First-principles data

According to SevenNet-l3i5 (machine-learned potential), HfNbB4 in Immm has a V/N of 9.6 Å^3/atom. At the r²SCAN level, cubic Mg<sub>2</sub>IrH<sub>7</sub> in Fm-3m shows a V/N of 7.3 Å^3/atom. According to r²SCAN, monoclinic ZnH<sub>2</sub>C<sub>4</sub>O<sub>6</sub> in C2 has a V/N of 11.2 Å^3/atom. At the PBEsol level, tetragonal TaNbC<sub>2</sub> in P4/mmm shows a V/N of 11.0 Å^3/atom. According to r²SCAN+rVV10, tetragonal CuInSi<sub>2</sub>As<sub>4</sub> in I-4 has a density ρ of 5.04 g/cm3, an E<sub>hull</sub> (compound itself excluded from the hull) of -6 meV/atom and a cohesive energy E<sub>c</sub> of 3.76 eV per atom. At the r²SCAN level, cubic RbCdF<sub>3</sub> in Pm-3m shows a B<sub>0</sub> of 66 GPa. When it is measured, the bulk modulus is 61.4 GPa (cubic perovskite, 298 K, adiabatic, from single-crystal elastic constants, ultrasonic pulse). According to r²SCAN, orthorhombic NaLa(CO<sub>3</sub>)<sub>2</sub> in Pmc2<sub>1</sub> has a shear modulus G of 34 GPa and a Young's modulus E of 88 GPa. At the r²SCAN+U level, RbMnF5 in C2/c shows a maximum local moment m<sub>max</sub> of 2.44 μ_B, a saturation magnetisation μ_0M_s of 0.00 T and a ferromagnetic stabilization energy relative to the lowest competing magnetic order of -1 meV per magnetic atom. According to PBEsol, tetragonal TiTaNbC<sub>3</sub> in I4mm has a lowest optical phonon frequency at Γ (imaginary shown as negative) of 166.3 1/cm, a basal-plane resistivity due to electron-phonon scattering at 300 K of 16.54 μΩ·cm, a c-axis ρ<sub>e</sub>-ph at 300 K of 15.13 μΩ·cm, an electron-phonon coupling constant λ of 0.569 and an electronic mean free path at T = 300 K of 5.666 nm. At the r²SCAN+rVV10 level, rhombohedral LiBiS<sub>2</sub> in R-3m shows a calculated band gap of 1.71 eV. At the r²SCAN+rVV10 level, RbAgScF6 in I-4m2 shows a V/N of 16.8 Å^3/atom. According to r²SCAN, YZnAsO in R-3m has a B<sub>0</sub> of 98 GPa. At the PBE level, trigonal LiSrHTe in P3m1 shows a density ρ of 4.32 g/cm3, an E<sub>hull</sub> (compound itself excluded from the hull) of 49 meV/atom and a cohesive energy E<sub>c</sub> of 3.01 eV per atom. According to an optimally tuned hybrid (PBE-based), monoclinic Si<sub>12</sub>O<sub>23</sub> in C2 has a calculated lowest direct band gap minus fundamental band gap from the optimally tuned hybrid of 0.00 eV, a tuned percentage of short-range HF exchange of 53.1 % and a spread of the Wannier function used for tuning of 2.29 Å². At the r²SCAN level, orthorhombic LaRh<sub>2</sub>Al<sub>3</sub> in Cmcm shows a density ρ of 6.40 g/cm3, an E<sub>hull</sub> (compound itself excluded from the hull) of 29 meV/atom, a cohesive energy E<sub>c</sub> of 5.18 eV per atom and a DOS at the Fermi level of 0.45 per eV per atom. According to r²SCAN, MoMgB4 in P6/mmm has a density ρ of 5.00 g/cm3, a cohesive energy E<sub>c</sub> of 5.67 eV per atom and a DOS at the Fermi level of 0.16 per eV per atom. According to isotropic Eliashberg theory in r²SCAN, cubic CaIrSb in F-43m has an isotropic Eliashberg T<sub>c</sub> of 5.3 K. According to r²SCAN, orthorhombic Lu<sub>3</sub>GaZr<sub>2</sub>F<sub>20</sub> in Pmn2<sub>1</sub> has a V/N of 16.7 Å^3/atom. At the PBE level, trigonal YGaN<sub>2</sub> in P3m1 (remark: doubtful) shows a direction-averaged hole mass m<sub>h</sub> (harmonic mean) of 1.640 m_0. According to PBE+D3, orthorhombic CaMgF<sub>4</sub> in Pmn2<sub>1</sub> has an enthalpy of formation of -3.81 eV per atom. At the AMSET without the carriers' screening of phonons (r²SCAN's bands fitted to HSE06's, with spin-orbit coupling) level, cubic Au<sub>3</sub>TaTe<sub>4</sub> in P-43m (temperature: 300, bands: hse06, carriers: electrons, doping: 19) shows an electron mobility at 300 K (AMSET) of 12 cm2/V·s, an AMSET-calculated n-type mobility at 300 K along the axis with the second-highest mobility of 12 cm2/V·s, a POP share of the total electron scattering rate at 300 K (pure crystal) of 84 %, a polar optical phonon scattering rate of electrons in the pure crystal at 300 K of 48.8 per ps, an electron mobility at n = 10¹⁹ cm⁻³ and 300 K (AMSET) of 8 cm2/V·s and an electrical conductivity at an electron concentration of 10¹⁹ cm⁻³ and 300 K (AMSET) of 13 S/cm. At the SCAN level, monteponite (CdO) shows a V/N of 13.0 Å^3/atom. When it is measured, the volume is 12.94 Å³/atom (diffraction). At the PBE level, cubic Hf<sub>3</sub>VN<sub>4</sub> in Pm-3m (remark: not the ground state; doubtful: it includes the strain energy of another functional's geometry) shows an enthalpy of formation of -1.74 eV per atom. At the at 0 K, r²SCAN level, tetragonal Tl<sub>2</sub>PbP<sub>4</sub>O<sub>12</sub> in I-4 shows a largest linear electro-optic coefficient at constant strain of 4.54 pm/V, a clamped n³r along the optimal direction of 24.8 pm/V and a maximum clamped n³r/ε (ε along the applied field) of 1.52 pm/V.